Calculated properties

r2SCAN+U+rVV10 run on trigonal HfVBr6 [No. 162] (remark: without LO-TO splitting) finished: highest zone-center phonon = 257 cm-1
HSEsol run on hexagonal BaAuSn [No. 194] (remark: without LO-TO splitting) finished: highest zone-center phonon = 156 cm-1
rVV10 run on NbSnPt2Se8 [P2/m] (remark: without LO-TO splitting) finished: highest zone-center phonon = 218 cm-1
PET-MAD-S 1.6 (machine-learned potential) run on tetragonal SrZnGaGe2 [No. 119] (remark: doubtful: it relaxed to a cell whose proportions differ from the given one's by over 8%; without LO-TO splitting) finished: highest zone-center phonon = 186 cm-1
HISS run on Sc3Pd2Zn [P4/mmm] (remark: without LO-TO splitting) finished: highest zone-center phonon = 278 cm-1
DFT (r2SCAN) run on α-copper(II) pyrophosphate (remark: without LO-TO splitting) finished: highest zone-center phonon = 1190 cm-1
r2SCAN+U run on AgNi2F6 [P42/mnm] (remark: has imaginary modes; without LO-TO splitting) finished: highest zone-center phonon = 511 cm-1
hybrid DFT (HSE06) run on monoclinic indium(III) oxide [No. 12], +3% axial strain in the [100] direction (remark: without LO-TO splitting) finished: highest zone-center phonon = 655 cm-1 [experiment: In2O3 (Ia-3): highest zone-centre phonon 636 cm⁻¹ (at 10 K, by Raman spectroscopy, on a single crystal)]